Computed values

Cu4TlS3 in P4/mmm, #123; r2SCAN; density 6.58 g/cm³; decomposition energy (negative if stable) 6 meV atom⁻¹; crystal binding energy relative to isolated atoms 3.62 eV/atom; total DOS at the Fermi energy 0.45 per eV per atom
Al5Zn2Ti in C2/m, #12, biaxially strained by +2% in the (010) plane; r2SCAN; density of states N(E) averaged over approximately EF ± 0.2 eV 0.312 states/eV per atom; strain energy per atom 7.412 meV atom⁻¹; ⟨σ∥⟩ (tension positive) 3.538 GPa
ThFeH6 in R-3m; HSE06; theoretical min. direct gap 3.58 eV; theoretical SOC-corrected band gap 3.39 eV; theoretical direct gap Eg,dir with spin-orbit coupling included 3.57 eV
tetraphosphorus nonaoxide (P4O9) in R-3c, #167; r2SCAN+rVV10; density of states effective mass for electrons 9.2 m_0; Nc at room temperature 7e+20 per cm³; spacing of the two lowest CBs 0.00 eV; hole effective mass mp* 3.7 m_0; mh* (DOS) 5.4 m_0; effective density of states for holes at room temperature 3.2e+20 per cm³
cubic zirconium oxysulfide, calculated at 300 K; r2SCAN; cubic force at classical thermal amplitudes (% of harmonic) 13; 4ph percentage of the scattering rate of heat-carrying modes 3; percentage of lattice thermal conductivity from wave-like tunnelling 2
La2Rh3Ir2B4 in Fmmm, 193Ir Mössbauer spectrum; r2SCAN; Ir Mössbauer shift δ (w.r.t. Ir metal) -0.04 mm/s
Cu2CsCl3 in Cmcm, #63; HSE06; theoretical band gap 3.70 eV; vs experimental value: Cu2CsCl3 (Cmcm): optical gap = 4.33 eV (film, 90 K, optical absorption)
In3SbSe2 in I4/mmm, #139; r2SCAN+rVV10; Drude plasma frequency 5.51 eV; √⟨v_F²⟩ 9.67 ×10⁵ m/s; figure of merit ρ0λ 16.8 ×10⁻¹⁶ Ω m²; ħω_p,min 4.50 eV; largest intraband plasma frequency 5.95 eV; resistivity–mean free path product along the best axis 14.0 ×10⁻¹⁶ Ω m²
MgNaKTe2 in I-4m2, #119; r2SCAN+rVV10; V/N 33.2 Å³ per atom
V10Ge6N in P-31m; r2SCAN; shear elastic modulus 109 GPa; tensile modulus 251 GPa; lateral contraction ratio ν 0.15; density 7.04 g/cm³; B 121 GPa; universal anisotropy index (5G_V/GR + KV/KR − 6) 0.06
Nb6RuAu in Pm-3; r2SCAN; reflectivity for light of wavelength 450 nm 65 %; reflectivity for light of wavelength 550 nm 67 %; reflectivity for light of wavelength 633 nm 68 %; reflectivity for light of wavelength 650 nm 69 %
NiK2Br4 in I4/mmm, #139; r2SCAN; total magnetic moment per atom 0.29 μB/atom
RuAgF5 in C2/c, #15; r2SCAN and HSE06; high-frequency dielectric constant 2.81; ionic part of the relative permittivity 2.28; index of refraction (n) 1.68; Δn 0.118; below-gap reflectance 0.064; optical polarizability 10.1 Å³ per formula unit
GaAuCa in Pnma, #62; r2SCAN; shear elastic modulus 29.2 GPa; tensile modulus 77.1 GPa; lateral contraction ratio ν 0.32; density 8.01 g/cm³; B 70.8 GPa; universal anisotropy index (5G_V/GR + KV/KR − 6) 0.44
AgBa8N2 in C2/m, #12; r2SCAN+rVV10; 44 component of the elastic stiffness tensor in Voigt notation 4.7 GPa; 55 component of the elastic stiffness tensor in Voigt notation 4.7 GPa; 66 component of the elastic stiffness tensor in Voigt notation 4.6 GPa; 15 component of the elastic stiffness tensor in Voigt notation 0.7 GPa; 25 component of the elastic stiffness tensor in Voigt notation 0.8 GPa; 35 component of the elastic stiffness tensor in Voigt notation 2.0 GPa
GaPd7Mn13 in Imm2, #44; r2SCAN; theoretical band gap 0.00 eV
AuNiSb2 in P-3m1, #164; r2SCAN; reflectivity for light of wavelength 450 nm 60 %; reflectivity for light of wavelength 550 nm 65 %; reflectivity for light of wavelength 633 nm 67 %; reflectivity for light of wavelength 650 nm 68 %
Mg3Cs4Cl10 in I4/mmm, #139; r2SCAN+rVV10; me* 0.49 m_0
Rb2CuRhCl6 in Fm-3m; r2SCAN shifted to the HSE06 gap; static refractive index n(0) 2.43; high-frequency dielectric constant 5.91; RI at 589 nm 3.07; direct optical absorption onset E_onset at 1 μm⁻¹ 2.34 eV; theoretical onset energy in excess of the band gap Eg 0.87 eV; direct optical absorption onset E_onset at 10 μm⁻¹ 2.42 eV
Sn4Pd2Rh in R-3m, #166; r2SCAN; rhodium electric field gradient (Vzz) -8.07 ×10²¹ V/m²; Rh-site field-gradient asymmetry parameter 0.00; palladium electric field gradient (Vzz) -5.77 ×10²¹ V/m²; Pd-site field-gradient asymmetry parameter 0.00; Pd quadrupolar coupling magnitude 92.0 MHz; position of the highest-frequency peak in the palladium NQR spectrum 27.6 MHz
Sc3Ir2Si4 in Pnma; r2SCAN; 3d-projected electron count per Sc site in the occupied bands 1.9; EF-referenced center of mass of the occupied Sc 3d partial DOS -2.23 eV; 5d-projected electron count per Ir site in the occupied bands 8.1; EF-referenced center of mass of the occupied Ir 5d partial DOS -3.65 eV; 3p-projected electron count per Si site in the occupied bands 3.0; EF-referenced center of mass of the occupied Si 3p partial DOS -3.92 eV
orthorhombic vanadium(V) oxide in Pmmn, #59, negative charge carriers (e⁻); HSE06 + spin-orbit coupling; Seebeck coefficient (1e+18 cm⁻³ doping, 300 K) -645 μV/K; Seebeck coefficient (1e+19 cm⁻³ doping, 300 K) -448 μV/K; Seebeck coefficient (1e+20 cm⁻³ doping, 300 K) -254 μV/K; Seebeck coefficient (1e+21 cm⁻³ doping, 300 K) -94 μV/K
β-calcium metasilicate in P-1, #2, calculated at 600 K; r2SCAN; a-axis lattice thermal conductivity 2.4 W/m·K; lattice thermal conductivity κl in the b direction 3.5 W/m·K; c-axis lattice thermal conductivity 2.2 W/m·K
NiAuAgIn2 in P3m1; PBEsol+DMFT; max. long-lived d moment (PM state) 0.101 μB; largest unscreened (instantaneous) d-shell local moment 0.976 μB; quasiparticle mass renormalisation 1.258
BaCl2 in P-62m; r2SCAN+rVV10 and r2SCAN; Froehlich coupling parameter of the electron polaron 4.09; polaron binding energy for electrons 101 meV; polaron-renormalized electron effective mass 1.6 m_0; Fröhlich coupling constant α for holes 8.90; effective longitudinal optical phonon frequency 23 meV
Ca3Ga2P4 in C2/c; r2SCAN with HSE06 band edges; p-type doping limit above the VBM -0.34 eV; n-type pinning energy below the conduction band minimum 0.34 eV
PbAlBrCl4 in C2/m; r2SCAN+rVV10; ΔEf -1.55 eV/atom
Sr2Zn2GeSn in P-6m2, #187, constrained to the Ba2Zn2GeSn lattice; PBEsol+D3(BJ) (remark: doubtful); density of states N(E) averaged over approximately EF ± 0.2 eV 0.301 states/eV per atom
Pd3S8 in R-3, #148; r2SCAN; intraband plasma frequency Ωp 3.6 eV; root mean square electron velocity on the Fermi surface 0.51 ×10⁶ m/s; DOS at EF summed over both spin channels 0.37 per eV per atom; electron-phonon coupling parameter λep 0.45; transport electron-phonon coupling constant 0.49; phonon energy at 50% of the integrated transport EPC strength λtr 20 meV
Ti3HfAs2P2 in P3m1, #156; r2SCAN; CIELAB lightness 75; a* 2; CIELAB b* (+ yellow, − blue) 3; CIELAB chroma C* 3
trigonal magnesium antimonide, substitutional O on the Sb site (OSb), under the most favorable growth conditions for the defect; r2SCAN+rVV10 with HSE06 band edges; formation energy at the VBM for charge state +1 1.26 eV; formation energy at the VBM for charge state 0 1.88 eV; formation energy at the VBM for charge state -1 2.72 eV
Ag2GaBO4 in I-4, Ag-site Ho, site 2a at 0 0 0; HSE06 (remark: further charges may be stable; 4f levels left out); (+1/+2) charge transition level above the VBM 1.93 eV; (+1/+2) charge transition level below the CBM 0.14 eV; (0/+1) charge transition level below the CBM 0.04 eV